Calculated properties

Task: estimate the r²SCAN result for Y6Rh2Bi (space group Immm).
Answer: plasma frequency 1.53 eV, rms band velocity at the Fermi level 1.83 ×10⁵ m/s, product of electrical resistivity ρ and carrier mean free path λ 44.4 ×10⁻¹⁶ Ω m², lowest plasma frequency ωp 1.50 eV, max. plasma freq. 1.59 eV and ρλ product along the best axis 40.0 ×10⁻¹⁶ Ω m²

Task: estimate the r²SCAN+rVV10 with HSE06 band edges result for Te on Cd's site in defect chalcopyrite CdAl2Te4 (space group I-4) (remark: further charges may be stable).
Answer: ZPL position for hole capture by a center of charge -2 1.57 eV, reorganisation energy λ for hole capture by a centre of charge -2 0.42 eV, luminescence peak if a centre of charge -2 captures a hole radiatively 1.15 eV and luminescence band width at room temperature for capture of a hole by the defect with charge -2 0.35 eV

Q: What does r²SCAN give for Sc4GaSnN (space group Cmcm)?
A: The shortest Sc–N bond length is 2.16 angstrom, the shortest Sc–Ga bond length is 2.95 angstrom and the shortest Sc–Sn bond length is 2.95 angstrom.

Q: What does r²SCAN give for GaAlS3 (space group Pnma)?
A: The E_hull is 0.0 meV atom⁻¹, the cohesive energy per atom is 4.09 eV atom⁻¹ and the ρ is 3.07 g/cc.

Q: What does MACE-MPA-0 (machine-learned potential) give for YNiHgGe2 (space group I-4m2) (+0.75% biaxial strain in the (001) plane)?
A: The mean atomic volume is 19.5 Å^3/atom.

Task: estimate the r²SCAN result for Ba2ZnH6 (space group Fm-3m).
Answer: principal component of the electric field gradient at the barium site 0.00 ×10²¹ V/m², principal component of the electric field gradient at the zinc site 0.00 ×10²¹ V/m², principal component of the electric field gradient at the hydrogen site 0.17 ×10²¹ V/m², ηQ(H) 0.00, magnitude of CQ(H) 0.012 MHz and highest pure quadrupole resonance frequency of hydrogen 0.009 MHz

Q: What does r²SCAN+rVV10 give for ordered InTe0.75Se0.25 (space group Pmn2_1)?
A: The energy of exfoliation is 12.0 meV Å⁻², the energy cost per atom of exfoliating a layer is 45 meV atom⁻¹ and the exfoliation energy for a more favorable stacking order is 22.5 meV Å⁻².

Task: estimate the r²SCAN result for Ti2Se3 (space group R-3c).
Answer: incompressibility 84 GPa

Task: estimate the r²SCAN result for LaYAuSi3 (space group Fmmm).
Answer: formation energy per atom -0.85 eV atom⁻¹

Task: estimate the AM05 result for CsMnBr3 (space group P63/mmc).
Answer: incompressibility 11 GPa

Task: estimate the r²SCAN result for AgCu2SbSe4 (space group I-42m) (remark: without LO-TO splitting).
Answer: highest optical phonon frequency at Γ 216 cm^-1

Task: estimate the HSE result for Ba4P2O (space group Cmce).
Answer: computed E_gap 1.59 eV

Q: What does r²SCAN give for Pr2Ta2O7Cl2 (space group C2/m) (at 300 K)?
A: The heat-carrier mean free path (median) is 28 nm, the thermal-conductivity-weighted median phonon group velocity is 2.7 km s⁻¹ and the median phonon scattering time for heat-carrying modes is 9.0 ps.

Task: estimate the HSE06+D3 result for C14H8N2Se3 (space group Pca21) (at 8 GPa).
Answer: largest N–ligand distance in the first coordination shell 1.322 angstrom and relative volume variation -25.01 %

Q: What does r²SCAN give for Ba2Ca(VO)2(PO4)4 (space group Pc)?
A: The n(O 2p) per atom summed over filled states is 5.0 and the centroid of the occupied O 2p PDOS (E_VBM = 0) is -2.72 eV.

Task: estimate the r²SCAN+rVV10 with HSE06 band edges result for cubic silicon(110)/rhombohedral boron subarsenide (10-11).
Answer: valence band offset ΔEv (positive if lower in the substrate) 1.28 eV and conduction band offset ΔEc (positive if lower in the substrate) -0.997 eV

Task: estimate the r²SCAN result for Y4Ge5Si2 (space group P2/m).
Answer: mean atomic volume 20.9 Å^3/atom

Task: estimate the HSE06 + spin-orbit coupling result for BiCuOS (space group P4/nmm).
Answer: intrinsic electron or hole concentration at 600 K 7.5e+15 per cm³ and intrinsic electron or hole concentration at 900 K 3.7e+17 per cm³

Task: estimate the r²SCAN+rVV10 shifted to the HSE06 gap result for C15H12O2S (space group P-1).
Answer: threshold energy for direct absorption of 1 per micrometer 3.78 eV, computed E_onset − Eg 0.07 eV, threshold energy for direct absorption of 10 per micrometer 3.80 eV, direct optical absorption coefficient α at λ = 589 nm 0.00 per μm and maximum theoretical PV efficiency for a 0.5-micrometer-thick absorber (direct absorption only) 0.3 %

Q: What does r²SCAN+rVV10 give for PbEu2S3 (space group P-3m1)?
A: The computed Eg (insulating spin channel) is 2.56 eV.

Q: What does OFR2 give for Pb3Ge7 (space group I-4m2)?
A: The electronic density of states near the Fermi level (within about 0.2 eV) is 0.413 states/eV per atom.

Task: estimate the r²SCAN result for BaCu2BS4 (space group I-42m).
Answer: volume dependence of the magnetic moment, ∂ln m/∂ln V 4.44 and bulk modulus B 72.1 GPa

Task: estimate the r²SCAN result for CoPtNiSi3 (space group R3m).
Answer: mean atomic volume 13.5 Å^3/atom

Task: estimate the r²SCAN+U result for Cs2PbCuF6 (space group I4/mmm).
Answer: average Bader volume per Cs atom 32.2 Å3, average Bader volume per Pb atom 20.3 Å3, average Bader volume per Cu atom 9.2 Å3 and average Bader volume per F atom 14.8 Å3

Task: estimate the r²SCAN+rVV10 result for Zr3S4Te2 (space group P-3m1) (+1% biaxial strain in the (0001) plane).
Answer: min. optical phonon freq. at Γ (imag. as negative) 19.32 cm^-1

Q: What does r²SCAN+rVV10 give for K4Sn3Se8 (space group Ccce)?
A: The E_hull is 0.0 meV atom⁻¹, the cohesive energy per atom is 3.32 eV atom⁻¹, the ρ is 4.10 g/cc and the energy of formation including the spin-orbit interaction is -0.939 eV atom⁻¹.
Experiment gives K4Sn3Se8 (orthorhombic) a density of 4.06 g/cm³ (directly measured density).

Task: estimate the LDA result for La4Pd3Cu (space group Pmm2).
Answer: net magnetization 0.00 μB/atom

Task: estimate the HSE result for BaB4O7 (space group P21212).
Answer: computed E_gap 8.77 eV

Q: What does r²SCAN give for LiHfPd6 (space group P4/mmm)?
A: The plasma frequency is 4.56 eV, the rms band velocity at the Fermi level is 3.75 ×10⁵ m/s, the product of electrical resistivity ρ and carrier mean free path λ is 10.9 ×10⁻¹⁶ Ω m², the lowest plasma frequency ωp is 4.33 eV, the max. plasma freq. is 4.67 eV and the ρλ product along the best axis is 10.7 ×10⁻¹⁶ Ω m².

Q: What does r²SCAN give for ScRu4ZnGa2 (space group P4/mmm)?
A: The magnetization is 0.20 T and the spin polarisation at the Fermi level is -40 %.

Task: estimate the r²SCAN result for Ba3LaIrO6 (space group R-3c).
Answer: max. phonon frequency 533 cm^-1, highest long-wavelength LO phonon frequency ωLO 533 cm^-1, phonon band center 248 cm^-1, Debye temperature from the first moment of the phonon density of states 476 K, maximum phonon gap width Δω_max 0 cm^-1 and vibrational energy at 0 K 46.1 meV atom⁻¹

Q: What does r²SCAN give for LaNiSb (space group P6_3/mmc) (+3.6% biaxial strain in the (10-10) plane)?
A: The unit-cell edge length c is 8.826 angstrom, the ρ is 7.171 g/cc, the average nearest-neighbor distance is 2.744 angstrom, the shortest Sb–neighbor distance in the first coordination shell is 2.531 angstrom, the largest Sb–ligand distance in the first coordination shell is 2.551 angstrom and the relative change in the (10-10) interplanar spacing is -3.490 %.
Experiment gives unstrained LaNiSb (P63/mmc) a = 4.406, c = 8.396 Å (X-ray powder diffraction).